Simulation summary

Formula  Space group  Case  Method  Remark  Result  measured
Dy2O3  Ia-3  As on O's site  DD-RSH-CAM  further charges may be stable; 4f levels left out  transition level above valence band (+3/+1) 3.21 eV; transition level below conduction band (+3/+1) 3.70 eV; transition level above valence band (+1/-1) 4.44 eV; transition level below conduction band (+1/-1) 2.47 eV  -
strontium zirconium nitride SrZrN2  I-42d  -  r2SCAN  -  nearest neighbours (Zr–N) 2.08 Å; nearest neighbours (Sr–N) 2.59 Å  -
MnFe2Si3  Cmmm  -  BEEF-vdW  -  computed band gap 0.0 eV  -
cesium technetium phosphide CsTcP  P4/nmm  -  r²SCAN+rVV10  -  nearest neighbours (Tc–P) 2.34 Å; nearest neighbours (Cs–P) 3.60 Å  -
intermetallic ScZrInAl  P4mm  -  r2SCAN  -  mean Bader charge (Sc) 1.23 e; mean Bader charge (Zr) 0.81 e; mean Bader charge (In) -0.96 e; mean Bader charge (Al) -1.08 e  -
SnS2 monolayer in contact with HfSiS  -  -  r²SCAN+rVV10  -  unrelaxed work of separation 0.269 J/m²; spacing 3.21 Å; work function of the contact 4.82 eV; change of vacuum level on adding the sheet 0.387 eV  -
cadmium zinc selenide CdZn7Se8  F-43m  calculated at 300 K  r2SCAN  -  lattice thermal conductivity 9.2 W/(m K); isotopically pure lattice thermal conductivity 9.6 W/(m K); lattice thermal conductivity in 100 nm grains 4.5 W/(m K); lattice thermal diffusivity 5.5 mm²/s; isochoric heat capacity 1.68 MJ/(m³ K); heat capacity weighted anharmonic linewidth percent of frequency 1.2  -
La2NI3  C2/m  calculated at 600 K  r²SCAN+rVV10  -  frequency below which heat is carried (50%) 34 cm-1; frequency below which heat is carried (90%) 117 cm-1  -
zirconium tantalum selenide ZrTaSe4  C2/m  -  r²SCAN+rVV10  -  elastic constant (C46) -18.6 GPa  -
2H-moly disulfide  P63/mmc  Re_Mo center  r²SCAN+rVV10 with HSE06 band edges  -  unpaired electrons (charge +1) 0.00; unpaired electrons (charge 0) 1; unpaired electrons (charge -1) 0.00  -
Ca2TiWO6  P21/c  -  r²SCAN+U  -  energy above hull 51 meV/atom; density 5.83 g/cm³  -
monoclinic barium bismuth oxide  C2/m  -  HSE06+SOC  -  undoped conductivity over relaxation time (600 K) 0.038 ×10¹⁸ per Ω m s; undoped conductivity over relaxation time (900 K) 0.45 ×10¹⁸ per Ω m s  -
intermetallic Mg6In5Bi  Cmmm  -  r2SCAN  -  nearest neighbours (Mg–In) 3.13 Å; nearest neighbours (Mg–Bi) 3.22 Å  -
intermetallic KMnGa3  Pm-3m  -  r2SCAN  -  volume 21 Å³ per atom  -
intermetallic La6CoRh  R-3  -  r2SCAN  -  plasma frequency 2.48 eV; rms Fermi velocity 2.97 ×10⁵ m/s; resistivity times mean free path 25.2 ×10⁻¹⁶ Ω m²; lowest plasma frequency 2.47 eV; highest plasma frequency 2.50 eV; resistivity times mean free path along best axis 24.9 ×10⁻¹⁶ Ω m²  -
intermetallic IrCu5  R32  -  PBEsol  -  lowest optical phonon at the zone centre (negative if imaginary) 101.8 cm⁻¹  -
L12 TiIr3  Pm-3m  -  r²SCAN+rVV10  -  density of states within about 0.4 eV of the Fermi level 0.675 states/eV per atom  -
cesium strontium protactinium oxide Cs2SrPa2O7  I4/mmm  -  r2SCAN  -  mean Bader charge (Cs) 0.84 e; mean Bader charge (Sr) 1.67 e; mean Bader charge (Pa) 2.92 e; mean Bader charge (O) -1.31 e  -
thallium strontium chloride TlSrCl3  Cmcm  -  r²SCAN+rVV10  -  mean Bader charge (Tl) 0.76 e; mean Bader charge (Sr) 1.62 e; mean Bader charge (Cl) -0.79 e  -
Na2PtC2  P-3m1  holes  r²SCAN+SOC  The undoped crystal's own electrons and holes change the coefficient by 10 μV/K or more up to 10¹⁹ per cm³ at 300 K, up to 10²⁰ at 600 K and up to 10²⁰ at 900 K, and the second set's often at heavier doping and lower temperature too. Those values, of which some even have their sign reversed, hang on the gap, and on giving electrons and holes the same relaxation time. r2SCAN usually makes a gap too narrow. HSE06 gives these bands a gap of 0.62 eV  highest power factor over relaxation time (300 K) 50 ×10¹⁰ W/(m K² s); highest power factor over relaxation time (600 K) 100 ×10¹⁰ W/(m K² s); highest power factor over relaxation time (900 K) 130 ×10¹⁰ W/(m K² s)  -
BaCuAuGe2  I-4m2  -  r2SCAN  -  quadrupole coupling size (Cu) 0.572 MHz; highest NQR line (Cu) 0.286 MHz; field gradient Vzz (Ge) 7.30 ×10²¹ V/m²; field gradient's asymmetry (Ge) 0.59; quadrupole coupling size (Ge) 34.6 MHz; highest NQR line (Ge) 5.60 MHz  -
lanthanum lutetium selenide LaLuSe3  Pnma  -  PBEsol  doubtful  mean electron effective mass 0.90 electron masses  -
La3CoSi3  C2/m  -  r2SCAN  -  elastic constant (C11) 91.0 GPa; elastic constant (C12) 45.7 GPa; elastic constant (C13) 31.2 GPa; elastic constant (C22) 123 GPa; elastic constant (C23) 31.8 GPa; elastic constant (C33) 139 GPa  -
Y4P3Se  I4/mmm  -  r2SCAN  -  formation energy -2.0 eV per atom  -
sodium gold telluride NaAuTe2  C2/m  under biaxial strain of -1% in the (001) plane  SOGGA  -  volume 30 Å³ per atom  -
Na2(C3H6O4SCl)2·H2O  C2/c  -  r²SCAN+rVV10  -  net magnetic moment 0.0 μB per atom  -
tin(II) sulfate  P-1  n-type carriers  r²SCAN+SOC  -  Seebeck coefficient at 300 K (doping 1e+18 per cm³) -521 μV/K; Seebeck coefficient at 300 K (doping 1e+19 per cm³) -325 μV/K; Seebeck coefficient at 300 K (doping 1e+20 per cm³) -148 μV/K; Seebeck coefficient at 300 K (doping 1e+21 per cm³) -54 μV/K  -
tungsten(IV) oxide  C2/c  -  optB88-vdW  -  volume 11 Å³ per atom  WO2 (P21/c): volume = 11.09 Å³/atom (diffraction)
intermetallic NbPd12Ga3  P4/mmm  -  r2SCAN  -  volume 15 Å³ per atom  -
CaYB12  P4/mmm  -  r2SCAN  -  mean Bader basin volume (Ca) 13.0 Å³; mean Bader basin volume (Y) 15.2 Å³; mean Bader basin volume (B) 9.2 Å³  -
LaIn2Sb2  Cmcm  121Sb Mössbauer spectrum  r²SCAN+rVV10  -  mean isomer shift against InSb -0.46 mm/s  -
Na3Ag(NO3)4  R32  -  r²SCAN shifted to the HSE06 gap  -  refractive index at 589 nm (across c) 1.75; refractive index at 589 nm (along c) 1.41  -